Calculated properties

At the r2SCAN+rVV10 level, Y2MoO7 in P21212 shows a formation energy per atom of -2.89 eV atom⁻¹. At the r2SCAN level, Cu2ZnSnS4 in I-4 (remark: without LO-TO splitting) shows a highest Γ-point phonon frequency of 344 cm^-1. As measured, it has a highest zone-centre phonon of 352 cm⁻¹ (single crystal, polarised Raman scattering). According to r2SCAN+rVV10, RbH2SBr in Pmma has a ΔE_hull of 33 meV/atom, a cohesive energy of the solid of 2.88 eV atom⁻¹ and a density ρ of 2.48 g/cc. According to r2SCAN, tetragonal BaZnBi₂ in I4/mmm has a bulk modulus B of 36 GPa. According to r2SCAN+rVV10, C20H32Cl9In3P4 in P1 has a C44 of 4.9 GPa, a C55 of 4.0 GPa, a C66 of 4.3 GPa, a C14 of 0.4 GPa, a C15 of 1.5 GPa and a C16 of -1.4 GPa. According to HSE06, YCuAu2 in P4/mmm has a bulk modulus B of 92 GPa. At the optB86b-vdW level, trigonal Ni₂Ga₂Al in P3̄m1 ((0001) in-plane biaxial strain of +1%) (remark: doubtful) shows an elastic strain energy of 2.290 meV/atom. According to r2SCAN+rVV10, tetragonal CsBr₂ in I4/mmm has an effective mass of electrons of 1.50 m0.